cubic BAs (space group F-43m, #216), at 10 GPa by r2SCAN → mean atomic volume 12.9 Å3/atom; vs lab value: BAs (F-43m) at ambient pressure: volume = 13.63 Å³/atom (diffraction)
BaSiO3 (space group Pbcm, #57) by r²SCAN+rVV10 → mean atomic volume 14.2 Å3/atom